| Formula | Symmetry | Theory | Result | experimental value |
|---|---|---|---|---|
| Y2Ni4CuGe3 | P-4m2 | r²SCAN | shear modulus G 40.0 GPa; elastic modulus (E) 109 GPa; Poisson's ratio σ 0.37; calculated density 7.42 g cm⁻³; modulus of hydrostatic compression 134 GPa; elastic anisotropy index Aᵁ 1.6 | - |
| gamma-Sr₂GeSe₄ | - | r2SCAN+rVV10 | shear modulus G 17.7 GPa; elastic modulus (E) 45.2 GPa; Poisson's ratio σ 0.28; calculated density 4.66 g cm⁻³; modulus of hydrostatic compression 33.0 GPa; elastic anisotropy index Aᵁ 0.17 | density = 4.66 g/cm³ (orthorhombic, calculated from lattice parameters) |
| Mg4PdGa3 | Pmm2 | r²SCAN | shear modulus G 26 GPa; elastic modulus (E) 68 GPa | - |
| nickel ruthenium chloride (NiRuCl₆) | R3̄, No. 148 | r2SCAN+U+rVV10 | shear modulus G 31 GPa; elastic modulus (E) 75 GPa | - |
| potassium lutetium sulfide (KLuS₂) | R3̄m, No. 166 | r²SCAN | shear modulus G 33.4 GPa; elastic modulus (E) 82.0 GPa; Poisson's ratio σ 0.23; calculated density 4.68 g cm⁻³; modulus of hydrostatic compression 49.7 GPa; elastic anisotropy index Aᵁ 0.44 | - |
| HoNi₂B₂C | I4/mmm, No. 139 | r²SCAN | shear modulus G 82.4 GPa; elastic modulus (E) 217 GPa; Poisson's ratio σ 0.32; calculated density 8.23 g cm⁻³; modulus of hydrostatic compression 199 GPa; elastic anisotropy index Aᵁ 0.46 | bulk modulus = 199 GPa (298 K, compression under pressure) |
| liberite (Li₂BeSiO₄) | - | r²SCAN | shear modulus G 79 GPa; elastic modulus (E) 193 GPa | - |
| mullite-type Bi₂Ga₄O₉ | - | r²SCAN | shear modulus G 57.4 GPa; elastic modulus (E) 145 GPa; Poisson's ratio σ 0.27; calculated density 7.14 g cm⁻³; modulus of hydrostatic compression 103 GPa; elastic anisotropy index Aᵁ 0.42 | bulk modulus = 102 GPa (synchrotron powder XRD in diamond anvil cell) |
| Y4TiSi2O9F6 | Cmcm | r²SCAN | shear modulus G 61.7 GPa; elastic modulus (E) 161 GPa; Poisson's ratio σ 0.30; calculated density 4.29 g cm⁻³; modulus of hydrostatic compression 137 GPa; elastic anisotropy index Aᵁ 0.76 | - |
| ordered Cd₀.₅Zn₀.₅Se | P4̄m2, No. 115 | r2SCAN+rVV10 | shear modulus G 20 GPa; elastic modulus (E) 55 GPa | - |
| intermetallic Ba₃PdPt | C2/m, No. 12 | r²SCAN | shear modulus G 9.8 GPa; elastic modulus (E) 25.4 GPa; Poisson's ratio σ 0.30; calculated density 6.11 g cm⁻³; modulus of hydrostatic compression 21.2 GPa; elastic anisotropy index Aᵁ 0.66 | - |
| intermetallic LuZn₂ | Imma, No. 74 | r²SCAN | shear modulus G 53.4 GPa; elastic modulus (E) 132 GPa; Poisson's ratio σ 0.23; calculated density 9.15 g cm⁻³; modulus of hydrostatic compression 81.4 GPa; elastic anisotropy index Aᵁ 0.11 | - |
| Ir4Al | I4/m | r²SCAN | shear modulus G 153 GPa; elastic modulus (E) 394 GPa; Poisson's ratio σ 0.29; calculated density 18.8 g cm⁻³; modulus of hydrostatic compression 310 GPa; elastic anisotropy index Aᵁ 0.48 | - |
| intermetallic Sc₂PtGa | P2₁/m, No. 11 | r²SCAN | shear modulus G 41.5 GPa; elastic modulus (E) 108 GPa; Poisson's ratio σ 0.31; calculated density 7.85 g cm⁻³; modulus of hydrostatic compression 81.1 GPa; elastic anisotropy index Aᵁ 3.6 | - |
| Na₂NiV₂O₄F₆·2H₂O | P2₁/c, No. 14 | r2SCAN+U | shear modulus G 26.9 GPa; elastic modulus (E) 68.5 GPa; Poisson's ratio σ 0.27; calculated density 3.20 g cm⁻³; modulus of hydrostatic compression 48.9 GPa; elastic anisotropy index Aᵁ 0.62 | - |
| intermetallic Y₃Au₂Sn₄ | C2/m, No. 12 | r²SCAN | shear modulus G 29.2 GPa; elastic modulus (E) 76.7 GPa; Poisson's ratio σ 0.31; calculated density 8.24 g cm⁻³; modulus of hydrostatic compression 59.6 GPa; elastic anisotropy index Aᵁ 1.9 | - |